Calculated properties

With CAM-B3LYP, we obtain for orthorhombic Cu2SiO3 in Cmc2_1 (biaxially strained by +1.6% in the (100) plane, cell otherwise fixed) a calculated smallest direct gap of 5.923 eV. With HSEsol, we obtain for In4N2PAs in I-4 a calculated smallest direct gap of 0.415 eV. With SCAN+rVV10, we obtain for rhombohedral LiHF2 in R-3m a calculated smallest direct gap of 9.396 eV. Calculations on orthorhombic B2NP in Pmc2_1 (+1.2% isotropic strain within the (001) plane) with r2SCAN0 yield a calculated smallest direct gap of 2.715 eV. Calculations on monoclinic NbCa2N3 in C2/c with DFT-r2SCAN yield a calculated smallest direct gap of 1.871 eV. Calculations on wurtzite-stannite Cu2CdGeS4 in Pmn21 (+0.8% uniaxial strain along [001]) with DFT-HSE06 yield a calculated smallest direct gap of 1.767 eV, an energy relative to the unstrained cell of 0.357 meV/atom and a uniaxial stress, positive in tension of 0.890 GPa. In experiments on unstrained Cu2CdGeS4 (orthorhombic wurtzite-like, Pmn21), the band gap is 2.05 eV (quoted from earlier experiment). With GLLB-SC, we obtain for orthorhombic B3P2Sb in Imm2 (external pressure of 2 GPa) a calculated smallest direct gap of 1.090 eV. With DFT-HSE06, we obtain for trigonal MgCd3S2Te2 in P3m1 (external pressure of 6 GPa) a calculated smallest direct gap of 1.049 eV. With DFT-PBEsol, we obtain for orthorhombic SiO2 in C222_1 (sheared by +2.4% between the [100] and [010] axes) a calculated smallest direct gap of 5.615 eV. Measurements on unstrained SiO2 (P42/mnm) find an optical gap of 8.75 eV (single crystal, 290 K, optical absorption threshold). With HSEsol, we obtain for tetragonal SnZnCdSe4 in I-4 (biaxially strained by +2% in the (001) plane, cell otherwise fixed) a calculated smallest direct gap of 1.634 eV. With HSE06+D3, we obtain for monoclinic C14H24Si2 in C2/m a calculated smallest direct gap of 5.783 eV and a hole mass (harmonic mean over directions) of 2.968 m_e. With optPBE-vdW, we obtain for ZnCdS2 in I-42d a calculated smallest direct gap of 1.358 eV. With DFT-HSE06, we obtain for KLi2Sb in Pmmn (on the lattice of KLi2As) a calculated smallest direct gap of 1.536 eV. Calculations on AgF in P63/mmc with DFT-HSE06 (remark: doubtful: it relaxed to a cell whose proportions differ from the given one's by over 8%) yield a calculated smallest direct gap of 1.998 eV. In experiments on AgF (Fm-3m), the smallest direct gap is 4.63 eV (single crystal, direct transition at zone centre). Calculations on BaSi2 in P4332 with HISS yield a calculated smallest direct gap of 0.501 eV. Experiment gives BaSi2 (Pnma) a smallest direct gap of 1.39 eV (film, 500 nm, 295 K, direct absorption edge from photocurrent spectrum). Calculations on SrTeO3 in P21/c with DD-r2SCANH yield a calculated smallest direct gap of 6.212 eV. With DFT-r2SCAN, we obtain for monoclinic ZnNaCsS2 in C2/c a calculated smallest direct gap of 3.114 eV. Calculations on CdZnSeTe in I212121 with DFT-HSE06 yield a calculated smallest direct gap of 1.591 eV. Calculations on rhombohedral WY6O12 in R-3 (+2% uniaxial deformation along [0001]) with DFT-HSE06 yield a calculated smallest direct gap of 4.742 eV, an energy relative to the unstrained cell of 3.340 meV/atom and a uniaxial stress, positive in tension of 4.027 GPa. With LDA (VWN), we obtain for trigonal Ga2BAs3 in P3m1 (remark: doubtful: the gap is so narrow that the bands may be crossed or inverted) a calculated smallest direct gap of 0.107 eV. Calculations on BaAgAuF6 in C2 with DFT-PBEsol yield a calculated smallest direct gap of 0.613 eV. Calculations on rhombohedral PbLa2CaO6 in R-3 with DFT-HSE06 yield a calculated smallest direct gap of 4.662 eV and a median energy of the optical transitions of 9.599 eV. With DFT-HSE06, we obtain for trigonal MgBa2S3 in P-3m1 a calculated smallest direct gap of 3.325 eV. Calculations on rhombohedral LiGeNO in R3m with DFT-HSE06 yield a calculated smallest direct gap of 4.118 eV.